Computed values

crystal, symmetry, system, theory, result, experiment
C15 Ni2Ce, -, -, DFT-r2SCAN, volume per atom 15.1 Å3/atom, volume 15.71 Å³/atom (diffraction)
Ti3Sb, "Pm-3n, no. 223", -, DFT-r2SCAN, distance between nearest titanium atoms 2.61 Å; NN Ti–Sb separation 2.92 Å, -
Ca2N2F, C2/c, -, HSE06+SOC, "relaxation-time-normalized conductivity at room temperature (undoped, third-highest principal value) 1.4 ×10¹⁸ per Ω m s; relaxation-time-normalized conductivity at 600 K (undoped, third-highest principal value) 1.5 ×10¹⁸ per Ω m s; relaxation-time-normalized conductivity at 900 K (undoped, third-highest principal value) 1.5 ×10¹⁸ per Ω m s", -
Cu3Mn2Sb4, "P63/mmc, no. 194", -, DFT-r2SCAN, EFG V_zz (Cu) 1.70 ×10²¹ V/m²; Cu quadrupolar asymmetry parameter η_Q 0.38; magnitude of the Cu quadrupole coupling constant 9.05 MHz; highest NQR transition frequency for Cu 4.63 MHz, -
LaPdSi2, Cmcm, +2.25% biaxial strain in the (001) plane, DFT-r2SCAN, longest center-to-vertex distance in the Si coordination polyhedron 2.519 Å; lattice strain Δd/d_0 of the (001) planes -1.920 %, -
CuAu-type MgIn, -, -, DFT-r2SCAN, volume per atom 22.7 Å3/atom, volume 23.03 Å³/atom (diffraction)
Ga4PtRh, "I41/amd, no. 141", -, DFT-r2SCAN, reflectance dip wavelength 440 nm; R_min at the reflectivity dip 41 %, -
Bi6US12, R-3, -, r2SCAN+rVV10, hull distance 105 meV per atom; E_coh 3.61 eV/atom; D_calc 6.36 g cm⁻³; formation energy with SOC -0.448 eV/atom, -